Calculated properties

[HSE06 + spin-orbit coupling] orthorhombic BaO2 (Cmce), conduction-band electrons: Seebeck coefficient (1e+18 cm⁻³ doping, 300 K) = -644 μV K⁻¹, Seebeck coefficient (1e+19 cm⁻³ doping, 300 K) = -446 μV K⁻¹, Seebeck coefficient (1e+20 cm⁻³ doping, 300 K) = -255 μV K⁻¹, Seebeck coefficient (1e+21 cm⁻³ doping, 300 K) = -101 μV K⁻¹
[r2SCAN with HSE06 band edges] antiperovskite Ca3SnO (Pm-3m), Ni_Ca defect (remark: further charges may be stable): no. of unpaired e⁻ (charge -1) = 1, no. of unpaired e⁻ (charge -2) = 0.00
[a hybrid's calculation of manganese's light (HSE06 ΔSCF on r2SCAN+U's structure, scaled to measurement)] NaMgZnBeScSe5 (P1): Mn²⁺ emission energy = 1.83 eV
[r2SCAN+U] Cu2Mn(PO4)2 (P1): maximum local magnetic moment = 4.23 μB, Js = 0.00 T, min(E_non-FM) − EFM = -12 meV per magnetic atom
[r2SCAN+rVV10] orthorhombic Pb2Pa2Se7 (Imm2): hull distance = 29 meV per atom, atomization energy per atom = 4.70 eV/atom, calculated density = 8.37 g/cm^3, SOC-corrected formation energy = -1.141 eV/atom
[SevenNet-0 (machine-learned potential)] rhombohedral CuSiAsSe (R3m), at the lattice parameters of CuSiAsS (remark: without LO-TO splitting): highest phonon wavenumber at q = 0 (without LO–TO splitting) = 411 cm⁻¹
[r²SCAN] rhombohedral Ta3V8Pt (R3m): rigidity modulus = 82.7 GPa, modulus of elasticity = 219 GPa, Poisson's ratio σ = 0.33, calculated density = 10.9 g/cm^3, bulk modulus under hydrostatic loading = 211 GPa, universal anisotropy = 0.01
[r²SCAN] FrRb2As (Fm-3m): K0 = 15 GPa